Computed values

- wurtzite-derived Mg$_2$PN$_3$, -0.5% axial strain in the [001] direction: SCAN+rVV10 V/N 10.6 Å³/atom [experimental value: unstrained Mg2PN3 (Cmc21): volume 10.87 Å³/atom (diffraction)]
- 15R-zinc monosulfide in R3m, No. 160: r²SCAN electron polaron coupling constant α 0.532, e⁻ polaron binding energy 23 meV, polaron-renormalized electron effective mass 0.22 m₀, hole Fröhlich coupling constant 1.10, binding energy of the hole polaron 47 meV, h⁺ polaron eff. mass 1.2 m₀
- AgPuMo$_2$O$_8$ in I$\bar{4}$, No. 82: r2SCAN shifted to the HSE06 gap zero-frequency electronic refractive index 2.27, high-frequency dielectric constant ε$_∞$ 5.17, refractive index at a wavelength of 589 nm 2.42, long-wavelength birefringence 0.079, 589 nm birefringence 0.100, E$_{onset}$ (direct absorption, α = 1/μm) 2.34 eV
- AlPO4 in P6222, neutral O vacancy, O-rich: r²SCAN defect formation energy without geometry optimisation 6.06 eV, ΔM$_{tot}$ 0.0 μB